Calculated properties

1. potassium selenocyanate (P1̄, no. 2): r2SCAN+rVV10 wavenumber of the most intense Raman band in the region above 50 cm⁻¹ 2111 cm⁻¹, Raman efficiency of the most intense line above 50 cm⁻¹ 179.5 10⁻⁹ per cm and steradian, Raman efficiency summed over all non-longitudinal modes above 50 cm⁻¹ 944.8 10⁻⁹ per cm and steradian, contribution of the strongest Raman mode to the total peak area above 50 cm⁻¹ (without longitudinal optical modes) 19 %, maximum zone-center phonon frequency without the nonanalytic correction 2114 cm⁻¹ [measured: KSeCN (P21/c): highest zone-centre phonon = 2074 cm⁻¹ (powder, Raman)]
2. NpSbO₆ (R3̄, no. 148): DFT (PBEsol) wavenumber of the most intense Raman band in the region above 50 cm⁻¹ 224 cm⁻¹, Raman efficiency of the most intense line above 50 cm⁻¹ 2105.9 10⁻⁹ per cm and steradian, Raman efficiency summed over all non-longitudinal modes above 50 cm⁻¹ 4575.1 10⁻⁹ per cm and steradian, contribution of the strongest Raman mode to the total peak area above 50 cm⁻¹ (without longitudinal optical modes) 46 %, maximum zone-center phonon frequency without the nonanalytic correction 812 cm⁻¹
3. Sm₂VO₄(PO₄) (Pc, no. 7): DFT (r2SCAN) wavenumber of the most intense Raman band in the region above 50 cm⁻¹ 895 cm⁻¹, Raman efficiency of the most intense line above 50 cm⁻¹ 118.3 10⁻⁹ per cm and steradian, Raman efficiency summed over all non-longitudinal modes above 50 cm⁻¹ 655.4 10⁻⁹ per cm and steradian, area of the most intense Raman band as a percentage of the total spectral area 18 %, maximum zone-center phonon frequency without the nonanalytic correction 1076 cm⁻¹
4. thorium nitride iodide (P4/nmm, no. 129): r2SCAN+rVV10 wavenumber of the most intense Raman band in the region above 50 cm⁻¹ 93 cm⁻¹, Raman efficiency of the most intense line above 50 cm⁻¹ 759.4 10⁻⁹ per cm and steradian, Raman efficiency summed over all non-longitudinal modes above 50 cm⁻¹ 1275.2 10⁻⁹ per cm and steradian, contribution of the strongest Raman mode to the total peak area above 50 cm⁻¹ (without longitudinal optical modes) 60 %, maximum zone-center phonon frequency without the nonanalytic correction 571 cm⁻¹
5. Cs₃SbSe₃ (P2₁3, no. 198): DFT (PBEsol) wavenumber of the most intense Raman band in the region above 50 cm⁻¹ 213 cm⁻¹, Raman efficiency of the most intense line above 50 cm⁻¹ 641.8 10⁻⁹ per cm and steradian, Raman efficiency summed over all non-longitudinal modes above 50 cm⁻¹ 2055.5 10⁻⁹ per cm and steradian, area of the most intense Raman band as a percentage of the total spectral area 31 %, maximum zone-center phonon frequency without the nonanalytic correction 217 cm⁻¹